r2SCAN meta-GGA run on rhombohedral AgCrS2 [R3m] finished: maximum on-site magnetic moment = 2.76 Bohr magnetons, magnetic polarization J = 0.00 T, min(E_non-FM) − EFM = -3 meV per magnetic atom [measured: ordered moment = 2.66 μB (for Cr, at 1.5 K, by neutron diffraction, on a powder)]